Simulation summary

B6AlP5As2 (R3m) by PET-OMat-S (machine-learned potential) → elastic constant C<sub>44</sub> 71.70 GPa, Poisson's ratio (Voigt–Reuss–Hill average) 0.217, empirical Vickers hardness estimate 13.29 GPa, v<sub>L</sub> (polycrystal) 8.303 km s⁻¹, speed of sound (shear waves, polycrystal) 4.994 km s⁻¹, Debye temperature Θ<sub>D</sub> from the average sound velocity 693.5 K
NbLa<sub>2</sub>CaO<sub>6</sub> (R-3) by DFT-r2SCAN → mean Ca Bader volume 11.0 Å3, mean La Bader volume 19.1 Å3, mean Nb Bader volume 9.8 Å3, mean O Bader volume 13.9 Å3
Al<sub>2</sub>In<sub>3</sub>La<sub>3</sub> (Cmcm) by DFT-r2SCAN → logarithmic derivative of the magnetic moment with respect to volume 0.14, modulus of hydrostatic compression 58.7 GPa
LiCu2UCl8 (P-1) by DFT-HSE06 → magnitude of the largest U magnetic moment within atomic spheres 1.86 Bohr magnetons, magnitude of the largest Cu magnetic moment within atomic spheres 0.39 Bohr magnetons
In<sub>2</sub>CaAs<sub>2</sub> (R-3m), for T = 600 K by r2SCAN+rVV10 → ω at 50% κ<sub>ph</sub> accumulation 46 cm⁻¹, ω at 90% κ<sub>ph</sub> accumulation 113 cm⁻¹
Mg2Al4Si5O18 (Cccm), B on Si's site, site 4a at 0 0 0.25, in the growth that favours it most by r2SCAN with HSE06 band edges (remark: further charges may be stable) → defect formation energy of the 0 charge state for E<sub>F</sub> at the valence band edge 1.76 eV, defect formation energy of the -1 charge state for E<sub>F</sub> at the valence band edge 4.58 eV
Ba3Cd2Sb4 (C2/m), holes by HSE06 + SOC → Seebeck coefficient at 300 K and a carrier concentration of 1e+18 cm⁻³ -21 μV/K, Seebeck coefficient at 300 K and a carrier concentration of 1e+19 cm⁻³ -16 μV/K, Seebeck coefficient at 300 K and a carrier concentration of 1e+20 cm⁻³ 38 μV/K, Seebeck coefficient at 300 K and a carrier concentration of 1e+21 cm⁻³ 14 μV/K
CuAu-ordered GaSb<sub>0.5</sub>As<sub>0.5</sub> by r2SCAN+rVV10 → modulus of rigidity 39.9 GPa, modulus of elasticity in tension 99.1 GPa, Poisson's ratio (μ) 0.24, crystal density 5.49 g/cm^3, modulus of hydrostatic compression 63.7 GPa, universal anisotropy index (5G_V/G<sub>R</sub> + K<sub>V</sub>/K<sub>R</sub> − 6) 0.42
Pa<sub>2</sub>AgK<sub>2</sub>Se<sub>6</sub> (C2/c) by r2SCAN+rVV10 → heat of formation -1.39 eV atom⁻¹
ordered Cd<sub>0.5</sub>Zn<sub>0.5</sub>Se<sub>0.5</sub>S<sub>0.5</sub> (R3m) by r2SCAN + SOC (remark: The undoped crystal's own electrons and holes change the coefficient by 10 μV/K or more up to 10¹⁸ per cm³ at 900 K, and the second set's often at heavier doping and lower temperature too. Those values hang on the gap, and on giving electrons and holes the same relaxation time. r2SCAN usually makes a gap too narrow. HSE06 gives these bands a gap of 1.49 eV) → Seebeck tensor component S<sub>aa</sub> at 600 K without doping -462 μV/K, Seebeck tensor component S<sub>aa</sub> at 900 K without doping -324 μV/K, Seebeck tensor component S<sub>cc</sub> at 600 K without doping -859 μV/K, Seebeck tensor component S<sub>cc</sub> at 900 K without doping -601 μV/K
CuUBa<sub>2</sub>O<sub>6</sub> (I4/m) by Hartree-Fock → maximum atom-resolved spin moment 0.940 Bohr magnetons
RuI<sub>3</sub> (ruthenium(III) iodide) (R-3) by r2SCAN+rVV10 → N(E) within ~0.2 eV of E<sub>F</sub> 1.178 states/eV per atom
antifluorite potassium selenide by HSEsol → a-axis length 7.606 Å; vs experiment: a = 7.68 Å (fluorite, X-ray diffraction)
ordered NbSSe<sub>0.5</sub>Te<sub>0.5</sub>, freestanding sheet by DFT-HSE06 → N(E) within ~0.2 eV of E<sub>F</sub> 0.379 states/eV per atom
VMnTlCl<sub>6</sub> (C2) by r2SCAN+U+rVV10 → band center ε_3d − E<sub>VBM</sub> of occupied V states -2.09 eV, Cl 3p orbital occupancy per atom 5.5, band center ε_3p − E<sub>VBM</sub> of occupied Cl states -2.73 eV
C<sub>8</sub>H<sub>7</sub>NO<sub>3</sub> (Pc) by r2SCAN+rVV10 → effective mass of holes in the a direction 5.2 m_e, hole mass along the b-axis 6.4 m_e
Rh<sub>2</sub>Se<sub>3</sub>O<sub>9</sub> (P6<sub>3</sub>/m), for T = 600 K by DFT-r2SCAN → cutoff frequency for 50% of the phonon heat transport in 100 nm grains 47 cm⁻¹, cutoff frequency for 90% of the phonon heat transport in 100 nm grains 141 cm⁻¹
Ru<sub>2</sub>ZrSi (Fm-3m) by DFT-r2SCAN → crystal density 9.042 g/cm^3, mean distance to the closest neighbouring atom 2.676 Å, a-axis length 6.181 Å, avg. NN distance at the Zr site (8 neighbors) 2.676 Å
PbZnF<sub>6</sub> (R-3), +3% [1-100] uniaxial strain by DFT-HSE06 → mean atomic volume 15.5 Å³ per atom; vs experiment: unstrained PbZnF6 (R-3): volume = 13.86 Å³/atom (diffraction)
FeRhPtCu (F-43m) by DFT-r2SCAN → Cu 3d orbital occupancy per atom 9.7, centre of gravity of the occupied Cu 3d states with respect to the Fermi energy -2.27 eV
PtGd<sub>2</sub>Br<sub>2</sub> (R-3m) by r2SCAN+rVV10 → magnetic moment per atom 3.07 Bohr magnetons per atom
AlPtNd (Pnma) by DFT-r2SCAN → average partial charge on neodymium by Bader partitioning 1.49 e, average partial charge on platinum by Bader partitioning -2.86 e, average partial charge on aluminum by Bader partitioning 1.37 e
MoInTl<sub>2</sub>F<sub>6</sub> (Pmmn) by r2SCAN+U → a-axis electron effective mass 0.56 m_e, m<sub>e</sub>*[010] 0.67 m_e, electron effective mass m<sub>e</sub>* along the c direction 1.4 m_e
Ta<sub>2</sub>Ca<sub>3</sub>O<sub>8</sub> (R-3m) by DFT-PBEsol → ε(0) 35.6